DFT results

HfZrSnC (P-3m1)
functional: DFT-r2SCAN
absorption cross section per unit volume of a small sphere in water from 400 to 700 nm: 13 μm²/μm³
absorption cross section per unit volume of a small sphere in water from 700 to 1350 nm: 6.7 μm²/μm³

Rb2LiGaF6 (R-3m, No. 166)
functional: DFT-r2SCAN
electric field gradient V_zz at Li: 0.059 ×10²¹ V/m²
EFG asymmetry parameter η at the Li site: 0.00
abs(C_Q) for Li: 0.057 MHz
highest zero-field quadrupole resonance frequency of the Li nuclei: 0.028 MHz

Rb3AcNp2Te6 (C2/m, No. 12)
functional: r2SCAN+rVV10 shifted to the HSE06 gap
calculated offset of the absorption onset above the band gap: 0.51 eV
direct absorption onset at α = 10 μm⁻¹: 2.47 eV
direct optical absorption coefficient α at λ = 589 nm: 0.00 per μm
ideal solar cell efficiency for a 0.5 μm thick absorber with direct absorption only: 14.2 %

Sc4OsCl4 (C2/c)
functional: DFT-r2SCAN
vibrational free energy F_vib at T = 50 K: 34 meV atom⁻¹
vibrational free energy F_vib at T = 100 K: 31 meV atom⁻¹
vibrational free energy F_vib at T = 200 K: 15 meV atom⁻¹
vibrational free energy F_vib at T = 298 K: -11 meV atom⁻¹
vibrational free energy F_vib at T = 600 K: -135 meV atom⁻¹
vibrational free energy F_vib at T = 1000 K: -359 meV atom⁻¹

ordered Cs2Cd0.5Zn0.5Pb (C2/m, No. 12)
functional: DFT-HSE06
calculated minimum vertical gap between the valence and conduction bands: 0.64 eV
calculated E_g (with SOC): 0.61 eV
calculated SOC-corrected minimum direct gap: 0.76 eV

Sc2Cu3 (Cmce, No. 64)
functional: DFT-r2SCAN
formation energy: -0.19 eV/atom

CsKMoF6 (P-31c, No. 163)
functional: r2SCAN+U
spin splitting between the valence band edges: 2.98 eV
energy of the other spin channel's band edge above the conduction band minimum: 1.08 eV

Ti4CrCo3 (P4/mmm, No. 123)
functional: DFT-r2SCAN
electric field gradient V_zz at Cr: 3.34 ×10²¹ V/m²
EFG asymmetry parameter η at the Cr site: 0.00
abs(C_Q) for Cr: 12.1 MHz
highest zero-field quadrupole resonance frequency of the Cr nuclei: 6.06 MHz

C18H22N2O6 (C2)
functional: DFT-HSE06
calculated minimum vertical gap between the valence and conduction bands: 2.52 eV
calculated E_g (with SOC): 2.41 eV

YAlC (Cmcm, No. 63)
functional: OFR2
electronic DOS in a window of about ±0.2 eV centered on the Fermi energy: 0.130 states/eV per atom

Au4BrCl3 (Cmm2)
functional: r2SCAN+rVV10
volume: 25.0 Å3/atom

P4Se3 (tetraphosphorus triselenide) (P21/m, No. 11)
functional: r2SCAN's bands fitted to HSE06's (with spin-orbit coupling)
band gap E_g used in the calculation (HSE06 including spin–orbit interaction, overlap counted as negative): 2.56 eV

alpha-quartz silicon(IV) oxide, defect pair of C at the O position and interstitial Cu
functional: PBE0
E_bind for (C_O–Cu_i) (q = +2) from C_O (q = +1) + Cu_i (q = +1) (positive if bound): 0.26 eV
E_bind for (C_O–Cu_i) (q = +1) from C_O (q = 0) + Cu_i (q = +1) (positive if bound): 0.99 eV
E_bind for (C_O–Cu_i) (q = 0) from C_O (q = -1) + Cu_i (q = +1) (positive if bound): 2.98 eV
E_bind for (C_O–Cu_i) (q = -1) from C_O (q = -2) + Cu_i (q = +1) (positive if bound): 3.39 eV

Nb2Ir2GaBi (I-42d)
functional: DFT-HSE06
calculated E_gap: 1.10 eV

Y2Ir4ZnGe3 (P-4m2, No. 115)
functional: DFT-r2SCAN
plasma energy: 3.94 eV
√⟨v_F²⟩: 4.26 ×10⁵ m/s
product of electrical resistivity ρ and carrier mean free path λ: 14.9 ×10⁻¹⁶ Ω m²
minimum plasma energy ħω_p: 3.25 eV
largest intraband plasma frequency: 4.24 eV
product of bulk resistivity and mean free path (ρ_0λ) along the optimal axis: 13.6 ×10⁻¹⁶ Ω m²

Cr (110) deposited on KMgF3 (110)
functional: r2SCAN+rVV10
remark: this method failed a lab check: a work of adhesion's change between two substrates
work of separation: 0.94 J/m2
work of adhesion (limited to the metal's work of cohesion): 0.94 J/m2
contact angle (CA): 135 °

CrP5O15 (P21/m)
functional: r2SCAN+U+rVV10
electric field gradient V_zz at Cr: 6.15 ×10²¹ V/m²
EFG asymmetry parameter η at the Cr site: 0.85
abs(C_Q) for Cr: 22.3 MHz
highest zero-field quadrupole resonance frequency of the Cr nuclei: 12.4 MHz

ScFeGe (P-62m, No. 189)
functional: DFT-PBEsol
current-weighted electron mean free path at 300 K: 0.88 nm
abs((j_↑ − j_↓)/(j_↑ + j_↓)): 0.0 %

Sr2NiAgAs4 (Amm2)
functional: DFT-r2SCAN
bulk modulus B: 70 GPa

MnUO4 (manganese monouranate) (Imma, No. 74)
functional: DFT-HSE06
maximum magnitude of the atomic-sphere moment μ(Mn): 4.15 μB
maximum magnitude of the atomic-sphere moment μ(U): 0.14 μB
experiment: ordered moment = 4.88 μB (orthorhombic, for Mn, 4.2 K)

PdHf3S6 (R-3)
functional: DFT-r2SCAN
plasma energy: 0.75 eV
√⟨v_F²⟩: 2.39 ×10⁵ m/s
product of electrical resistivity ρ and carrier mean free path λ: 221 ×10⁻¹⁶ Ω m²
minimum plasma energy ħω_p: 0.70 eV
largest intraband plasma frequency: 0.85 eV
product of bulk resistivity and mean free path (ρ_0λ) along the optimal axis: 177 ×10⁻¹⁶ Ω m²

hcp Hf (P63/mmc), dilute P solute
functional: DFT-r2SCAN
remark: it replaces Hf
heat of solution ΔH_sol from the pure element: -0.60 eV
heat of solution ΔH_sol at the solubility limit: 2.84 eV
ΔV: -13.7 Å³ per solute atom

La2NiCoO6 (P21/c, No. 14)
functional: r2SCAN+U
elastic stiffness C46: 2.0 GPa

Cu2InSn (Pmmn, No. 59), initialized in the P21/m phase
functional: DFT-PBEsol
electronic DOS in a window of about ±0.2 eV centered on the Fermi energy: 0.341 states/eV per atom
energy relative to the Pmmn phase: 0.00 meV atom⁻¹

NbGa3 (112) deposited on CaMg2As2 (0001)
functional: r2SCAN+rVV10 with HSE06 band edges
remark: this method failed a lab check: a barrier's change between two metals on one substrate
n-type SBH: 1.05 eV
p-type SBH: 0.797 eV

TaVGaC (P63mc, No. 186)
functional: DFT-r2SCAN
bulk modulus B: 196 GPa

AgCuS (copper silver sulfide) (Cmcm, No. 63)
functional: HSE06 with spin–orbit coupling
ratio of a-axis electrical conductivity to relaxation time at 600 K without doping: 0.00029 ×10¹⁸ per Ω m s
ratio of a-axis electrical conductivity to relaxation time at 900 K without doping: 0.018 ×10¹⁸ per Ω m s
undoped conductivity σ along lattice vector b divided by scattering time τ at 900 K: 0.011 ×10¹⁸ per Ω m s
undoped electrical conductivity over relaxation time along the c axis at 600 K: 0.00018 ×10¹⁸ per Ω m s
undoped electrical conductivity over relaxation time along the c axis at 900 K: 0.0099 ×10¹⁸ per Ω m s

BaIn2Sn3 (P6/mmm, No. 191)
functional: DFT-r2SCAN
average Bader charge of Ba: 1.31 e
average Bader charge of In: -0.14 e
average Bader charge of Sn: -0.34 e

MgO (100) grown on Nb (100)
functional: r2SCAN+rVV10
remark: an idealized interface; this method failed its lab check
inverse interface capacitance (electronic and ionic response): -1.6 m²/F
ΔEOT (relaxed ions): -0.5 Å

MoSi2 (001) grown on Ta2O5 (110)
functional: r2SCAN+rVV10
shortest interfacial contact distance: 1.73 Å
interfacial dipole: 0.568 eV

perovskite potassium metatantalate
functional: optB86b-vdW
shear modulus (isotropic average): 128 GPa
polycrystalline Young's modulus E: 316 GPa
polycrystalline Poisson's ratio ν: 0.235
C11: 444 GPa
C12: 76.9 GPa
C13: 76.9 GPa
experiment: shear modulus = 124 GPa, Young's modulus = 316 GPa, Poisson's ratio = 0.27, C11 = 434.4 GPa (cubic perovskite, single crystal, Brillouin scattering), C12 = 102.7 GPa (cubic perovskite, single crystal, Brillouin scattering)

P-62m Pd2Si(0001) on Fm-3m K2Te(111)
functional: r2SCAN+rVV10
remark: this method failed a lab check: work of separation
work of separation: 0.63 J/m2